First-principles data

Q: What does r2SCAN give for monoclinic Cs2 O13 W3 Y2 (No. 15) (remark: without LO-TO splitting)?
A: The highest optical phonon frequency at Γ is 979 1/cm.

Task: estimate the PET-MAD-S 1.6 (machine-learned potential) result for tetragonal Cu2 Mo1 Ru1 (No. 123) (remark: without LO-TO splitting).
Answer: highest optical phonon frequency at Γ 231 1/cm

Q: What does PBEsol give for rhombohedral Mo3 W5 (No. 155) (remark: without LO-TO splitting)?
A: The highest optical phonon frequency at Γ is 278 1/cm.

Q: What does PET-OMAD-S (machine-learned potential) give for cubic F3 Mg3 N1 (No. 221) (under biaxial strain of -1.2% in the (111) plane) (remark: without LO-TO splitting)?
A: The highest optical phonon frequency at Γ is 620 1/cm.

Task: estimate the PBEsol result for MgCdTe2 (P3m1) (remark: without LO-TO splitting).
Answer: highest optical phonon frequency at Γ 245 1/cm

Q: What does RPBE give for fluorite-type AuIn2 (remark: without LO-TO splitting)?
A: The highest optical phonon frequency at Γ is 108 1/cm.

Q: What does PBEsol+D3 give for tetragonal Ca2 P2 Zn1 (No. 139) (remark: without LO-TO splitting)?
A: The highest optical phonon frequency at Γ is 429 1/cm.

As measured, ZnO (P63mc) has a highest zone-centre phonon of 551.7 cm⁻¹ (single crystal, 10 K, inelastic neutron scattering).
Task: estimate the PET-OMat-S+D3(BJ) (machine-learned potential) result for wurtzite ZnO (P63mc) (remark: without LO-TO splitting).
Answer: highest optical phonon frequency at Γ 530 1/cm

Q: What does SevenNet-l3i5 (machine-learned potential) give for tetragonal Ca1 Cu1 S2 (No. 123) (remark: without LO-TO splitting)?
A: The highest optical phonon frequency at Γ is 256 1/cm.

Q: What does PET-OMAD-S (machine-learned potential) give for tetragonal Al1 Ir2 Nb1 (No. 123) (remark: without LO-TO splitting)?
A: The highest optical phonon frequency at Γ is 359 1/cm.

Task: estimate the PET-MAD-S 1.6 (machine-learned potential) result for AlB2-type NbB2 (No. 191) (-1% [11-20] uniaxial strain) (remark: without LO-TO splitting).
Answer: highest optical phonon frequency at Γ 784 1/cm

When Li2 O1 (Fm-3m) is measured, the highest zone-centre phonon is 520 cm⁻¹ (antifluorite, powder, Raman spectroscopy).
Q: What does LDA give for cubic Li2 O1 (No. 225) (remark: without LO-TO splitting)?
A: The highest optical phonon frequency at Γ is 563 1/cm.

Q: What does PBEsol give for tetragonal Ag1 Al2 Ti1 (No. 123) (remark: without LO-TO splitting)?
A: The highest optical phonon frequency at Γ is 337 1/cm.

Q: What does PBEsol give for tetragonal Li1 N2 P1 (No. 122) (remark: without LO-TO splitting)?
A: The highest optical phonon frequency at Γ is 1037 1/cm.

Q: What does PBEsol give for tetragonal Ni1 Ru1 Si2 (No. 123) (remark: without LO-TO splitting)?
A: The highest optical phonon frequency at Γ is 448 1/cm.

Task: estimate the PET-MAD-S 1.6 (machine-learned potential) result for tetragonal Si5 Sn1 (No. 119) (remark: without LO-TO splitting).
Answer: highest optical phonon frequency at Γ 483 1/cm